Within HSE06, MgCdSnF₆ (magnesium cadmium tin fluoride) (P312, #149) is found to have a calculated lowest direct bandgap of 4.67 eV, a calculated electronic band gap Eg with SOC included of 4.40 eV and a calculated SOC-corrected minimum direct gap of 4.65 eV.
Within HSE06, F on O's site next to a vacancy of O in α-quartz SiO2 (P3221) is found to have a binding energy Eb (EF = Ev + Eg/2, > 0 is attractive) of 0.23 eV and a binding energy Eb (n-type limit, EF = Ec, > 0 is attractive) of 0.17 eV.
RbLiAl₂Cl₈ (rubidium lithium aluminum chloride) (R3̄, #148) was studied in r2SCAN+rVV10, where its hull distance equals 0.0 meV per atom, its atomisation energy per atom equals 3.74 eV per atom and its ρ equals 2.39 g cm⁻³.
A (001) film of Ti3Zn2O (about 8 Å thick (on the ordered crystal's own axes)) was studied in PBEsol, where its DOS within ~0.2 eV of EF equals 0.881 states/eV per atom.
Ba₂MgPd₃Sb₄ (barium magnesium palladium antimonide) (P4̄m2, #115) was studied in r2SCAN+rVV10, where its absorption cross section per unit volume of a small sphere in water from 400 to 700 nm equals 18 μm²/μm³ and its absorption cross section per unit volume of a small sphere in water from 700 to 1350 nm equals 12 μm²/μm³.
PrCoAl4 (Pmma) was studied in r2SCAN + SOC (remark: The undoped crystal's own electrons and holes change the coefficient by 10 μV/K or more up to 10²¹ per cm³ at 300 K, up to 10²¹ at 600 K and up to 10²¹ at 900 K, and the second set's often at heavier doping and lower temperature too. Those values, of which some even have their sign reversed, hang on the overlap, and on giving electrons and holes the same relaxation time. In the DFT code and without spin-orbit coupling, HSE06 gives these bands no gap), where its thermopower S (undoped, a direction, 300 K) equals -12 uV/K, its thermopower S (undoped, a direction, 600 K) equals -22 uV/K, its thermopower S (undoped, a direction, 900 K) equals -24 uV/K, its Sb (undoped, 300 K) equals -2 uV/K, its Sb (undoped, 600 K) equals 1 uV/K and its Sb (undoped, 900 K) equals 7 uV/K.
Within r2SCAN+rVV10, the (11-23) surface of HgGa4As4Se (R3m) is found to have a surface energy σ of 0.78 J/m2.
Within r²SCAN, the (100) surface of KLi2BO3 (Pnma) (ending in K over O) is found to have a surface energy σ of 0.63 J/m2.
Within r2SCAN+rVV10, TlAgTeO3 (Iba2) is found to have a Vzz(Tl) of -11.2 ×10²¹ V/m², an asymmetry parameter η of the Tl EFG tensor of 0.98, a Vzz(Ag) of -6.25 ×10²¹ V/m², an asymmetry parameter η of the Ag EFG tensor of 0.98, a Vzz(Te) of -42.8 ×10²¹ V/m² and an asymmetry parameter η of the Te EFG tensor of 0.07.
Within r2SCAN+D3, beta-germanium disulphide is found to have an enthalpy of formation of -0.39 eV per atom. Experimentally, GeS2 (P21/c) has a formation enthalpy of -125 kJ/mol (at 298 K, by fluorine bomb calorimetry).
Within r2SCAN with HSE06 band edges, Ni on Cu's site in Cu2CdGeTe2S2 (C2) (in the growth that favours it most) is found to have a defect formation energy at mid-gap of 0.64 eV.
Within HSE06, 2H-copper(I) chromite (temperature: 300) (remark: without scattering by spins) is found to have a lattice thermal conductivity along the most conductive direction at 300 K from the Boltzmann transport equation with HSE06 of 92.93 W/mK, an isotopically pure mean κL at 300 K (HSE06, BTE) of 80.27 W/mK, a lattice contribution to the a-axis thermal conductivity at 300 K (HSE06 + BTE) of 70.90 W/mK, a κ_lat along the b axis at 300 K from the phonon Boltzmann equation in HSE06 of 70.90 W/mK and a lattice part of the thermal conductivity parallel to c at 300 K (Boltzmann transport theory, HSE06 hybrid DFT) of 92.93 W/mK. Experimentally, CuCrO2 (R-3m) has a thermal conductivity of 5.5 W/(m K) (polycrystal, 300 K).
Within DD-RSH-CAM, Sn on the Nb site in zeta-diniobium pentoxide (remark: further charges may be stable) is found to have a PL FWHM (300 K, electron capture, initial charge 0) of 0.79 eV.
Zn₄TeSe₂S (I4̄2m, #121) was studied in r²SCAN, where its cell volume per atom equals 23.2 A^3/atom.
Tl2WI2Cl4 (C2/m) was studied in r2SCAN+U+rVV10, where its hull distance equals 10 meV per atom and its ρ equals 5.97 g cm⁻³.
Cs₂KInF₄ (cesium potassium indium fluoride) (Cm, #8) was studied in PBEsol, where its directional harmonic mean hole mass ⟨1/mh*⟩⁻¹ equals 2.273 m0, its isotropic shear modulus μ (Hill approximation) equals 6.36 GPa, its Hill Young's modulus EH equals 17.11 GPa, its highest Gamma-point phonon wavenumber of the calculated cell equals 287.7 cm⁻¹, its mixing energy relative to Cs₃InF₄ and K₃InF₄ in the R3m structure equals 22.24 meV per atom and its Poisson's ratio (Voigt–Reuss–Hill average) equals 0.345.